Compound; Symmetry; System; Method; Remark; Result; measured
CaZr4O9; C2/m, no. 12; -; r²SCAN; -; bulk modulus B 151 GPa; -
Nb5ZnSb2; I4/mcm; -; r²SCAN; -; "400–700 nm absorption cross section per volume of a sphere in water in the small-particle limit 14 μm²/μm³; 700–1350 nm absorption cross section per volume of a sphere in water in the small-particle limit 4.3 μm²/μm³"; -
Cu2CdSiSe4(102) surface; I-42m, no. 121; outermost layer Se, subsurface Cu2CdSiSe2, from the bulk band edges; r²SCAN; -; surface EA 4.49 eV; -
V3Ru2Rh; P4/mmm, no. 123; -; r²SCAN; -; "average Bader volume per V atom 9.4 Å³; average Bader volume per Ru atom 17.7 Å³; average Bader volume per Rh atom 17.9 Å³"; -
BaIn2O4; P21/m, no. 11; nitrogen at the oxygen position, 2e site (0.15, 0.25, 0.07); r2SCAN with HSE06 band edges; further charges may be stable; "zero-phonon transition energy for electron capture by the q = 0 defect 1.90 eV; Franck-Condon shift d_FC for capture of an electron by a center of charge 0 0.85 eV; average vibrational quantum for electron capture by a centre of charge 0 51 meV; lower bound on the Huang–Rhys factor S for electron capture in charge state 0 16.5; classical barrier for nonradiative electron capture in the 0 charge state 0.32 eV; peak emission energy E_em for electron capture at charge 0 (if radiative) 1.04 eV"; -
HfTiZnGa; I-4m2; neutral Zn-on-Ti antisite, 32-atom cell, from the pure elements; r2SCAN+D3(BJ)+SOC; -; ΔE_f 0.65 eV; -
ordered Ba2Mg0.5Zn0.5; P4/mmm, no. 123; -; HSE; -; lowest zone-centre optic mode frequency (negative when imaginary) 25.64 cm⁻¹; -
YbRu2Ge2; I4/mmm, no. 139; -; r²SCAN; -; "Bader partial charge averaged over Yb sites 1.54 e; Bader partial charge averaged over Ru sites -0.61 e; Bader partial charge averaged over Ge sites -0.17 e"; -
BaSr3Pt4Te4; C2/m, no. 12; -; PET-MAD-S 1.6+D3(BJ) (machine-learned potential); -; heat of formation -1.25 eV atom⁻¹; -
SrNi3Ge2(0001) surface; P63/mmc, no. 194; outermost layer Sr, subsurface Ge and, on the other side, outermost layer Ge, subsurface Ni; r²SCAN; -; "surface energy averaged over both terminations 1.25 J m-2; mean surface stress (f_xx + f_yy)/2 (tension positive) 0.7 N/m"; -
YVO2(SeO3)2; Aem2; electrons; r2SCAN with spin–orbit coupling; -; "Seebeck coefficient α for a doping density of 1e+18/cm³ at 600 K -756 uV/K; Seebeck coefficient α for a doping density of 1e+19/cm³ at 600 K -558 uV/K; Seebeck coefficient α for a doping density of 1e+20/cm³ at 600 K -359 uV/K; Seebeck coefficient α for a doping density of 1e+21/cm³ at 600 K -152 uV/K"; -
P63mc CdSe(11-20) deposited on Fm-3m HgF2(111); -; -; r2SCAN+rVV10; -; "work of separation 0.92 J m-2; minimum interfacial distance 2.24 angstrom"; -
RbNa2SbO4(100) surface; I-42m, no. 121; t_film = 5.9 Å; MS-PBEl; -; calculated lowest direct band-gap energy E_dir 3.256 eV; -
ordered Mg0.5Cd0.5Se; P-6m2, no. 187; -; GGA-PBEsol; -; heat of formation -0.82 eV atom⁻¹; -
NaBe4SbO7; P63mc; holes; HSE06 with spin–orbit coupling; -; maximum power factor divided by relaxation time at 300 K 17 ×10¹⁰ W/(m K² s); -
Ru3Pt; P-6m2, no. 187; -; r²SCAN; -; bulk modulus 315 GPa; -
AgCu2MnSe4; I-42m; (110) surface, ending in half a plane of Cu over Se; r²SCAN; -; vacuum work function 5.77 eV; -
Ga2SeTe2; Imm2; -; GGA-PBEsol; -; bulk modulus 27 GPa; Ga2SeTe2 (defect zincblende, periodic 2D vacancy structures, F-43m): bulk modulus = 45 GPa (powder, 300 K, high-pressure X-ray diffraction in diamond anvil cell)
Na2PHS4; Pmn21, no. 31; -; r2SCAN+rVV10 shifted to the HSE06 gap; -; "n (E ∥ a, λ = 589 nm) 2.01; refractive index n_b at 589 nm 2.00; n_c(589 nm) 1.97"; -
Cu2Al2Te3S; C2, no. 5; -; r2SCAN+rVV10; -; "elastic constant C44 38.4 GPa; elastic constant C55 26.6 GPa; elastic constant C66 41.4 GPa; elastic constant C15 -10.9 GPa; elastic constant C25 1.4 GPa; elastic constant C35 9.6 GPa"; -
ZnIn2Te2Se2; C2; at 300 K; r2SCAN+rVV10; -; "frequency at which the normalised accumulated lattice thermal conductivity for 100 nm crystallites reaches 50% 38 cm⁻¹; frequency at which the normalised accumulated lattice thermal conductivity for 100 nm crystallites reaches 90% 69 cm⁻¹"; -
Co3Cu2H3; I4/mmm, no. 139; -; r²SCAN; -; "ρ_calc 8.04 g/cm3; decomposition energy (negative if stable) 102 meV atom⁻¹; cohesive energy 3.52 eV atom⁻¹; electronic density of states at the Fermi level N(E_F) 0.18 per eV per atom"; -
amorphous O60Ga40; -; indium at the gallium position, average over sites; HSE; "this method failed its lab check; a learned potential made the glass; only 3 of 6 sites gave a value"; U_eff = E(q+1) + E(q−1) − 2E(q) at q = -1 -1.46 eV; -
In6Al3GaP10; Pm, no. 6; under biaxial strain of -3% in the (100) plane; MACE-MPA-0 (machine-learned potential); -; volume per atom 23.3 Å^3/atom; -